First-principles data

Q: What does vdW-DF-cx give for rhombohedral graphite (carbon) (pressurized to 1 GPa)?
A: The average volume per atom is 8.4 Å³ per atom.
Measurements on C (R-3m) at ambient pressure find a volume of 8.74 Å³/atom (diffraction).

Task: estimate the r2SCAN+rVV10 result for SrNi (P6₃/mmc).
Answer: average volume per atom 28.1 Å³ per atom

Q: What does r²SCAN give for KNa11 (P6/mmm)?
A: The average volume per atom is 40.6 Å³ per atom.

Task: estimate the HSE result for Sr3BN3 (P63/m).
Answer: average volume per atom 17.2 Å³ per atom

Q: What does r2SCAN+U give for Ti₂VO₅ (C2/c)?
A: The average volume per atom is 10.7 Å³ per atom.

Task: estimate the r²SCAN result for ScRhAu₂ (P4/mmm) (uniaxially strained by +3% along [110]).
Answer: average volume per atom 16.7 Å³ per atom

Q: What does r²SCAN give for Y₈N₇F (Fm3̄m)?
A: The average volume per atom is 14.6 Å³ per atom.

Task: estimate the PET-OMAD-S (machine-learned potential) result for Ba2AuAg3Ge4 (P-4m2).
Answer: average volume per atom 22.2 Å³ per atom

Task: estimate the r²SCAN result for Ca₃ScAl₈ (R3m).
Answer: average volume per atom 20.3 Å³ per atom

Q: What does rev-vdW-DF2 give for BaAsF (Cmcm) (biaxially strained by +1% in the (001) plane)?
A: The average volume per atom is 24.5 Å³ per atom.

Task: estimate the r²SCAN result for CsTaB2O6 (Pmn21).
Answer: average volume per atom 14.6 Å³ per atom
When it is measured, the volume is 14.41 Å³/atom (diffraction).

Q: What does MACE-MPA-0 (machine-learned potential) give for Ca₂Sc₃S₆ (C2/m)?
A: The average volume per atom is 21.7 Å³ per atom.

Task: estimate the r²SCAN result for ScWN₂ (P6₃/mmc).
Answer: average volume per atom 10.4 Å³ per atom

Task: estimate the PET-OMat-S (machine-learned potential) result for GaIn4As4N (Imm2).
Answer: average volume per atom 25.2 Å³ per atom

Q: What does MACE-MPA-0 (machine-learned potential) give for CrCu4 (C2/m)?
A: The average volume per atom is 11.9 Å³ per atom.

Q: What does r²SCAN give for Y2TiRh5B2 (P4/mbm)?
A: The average volume per atom is 14.4 Å³ per atom.

Q: What does r²SCAN give for Zr₃Co₃Zn (Cmcm)?
A: The average volume per atom is 15.8 Å³ per atom.

Task: estimate the GGA-PBEsol result for Ge₂Si₃C₃ (Pm).
Answer: average volume per atom 13.0 Å³ per atom

Task: estimate the PET-OMat-S (machine-learned potential) result for VSiO2 (R-3m) (remark: doubtful: it relaxed to a cell whose proportions differ from the given one's by over 8%).
Answer: average volume per atom 11.4 Å³ per atom

Q: What does GGA-PBEsol give for Ag₄C₄N₄Te₃S (Pm) (biaxially strained by +1.5% in the (001) plane)?
A: The average volume per atom is 24.7 Å³ per atom.

Q: What does GGA-PBEsol give for Ca₃NbFe₂S₉ (P3̄m1)?
A: The average volume per atom is 19.6 Å³ per atom.

Task: estimate the GGA-PBEsol result for TiCuAl4 (P4/mmm).
Answer: average volume per atom 17.7 Å³ per atom

Task: estimate the LDA result for MgCd₂HgTe₄ (P3m1).
Answer: average volume per atom 32.7 Å³ per atom

Q: What does HSE06+D3 give for LiFePO4 (Pnma) (remark: D3 may have made this false)?
A: The average volume per atom is 10.1 Å³ per atom.
As measured, it has a volume of 10.39 Å³/atom (293 K, diffraction).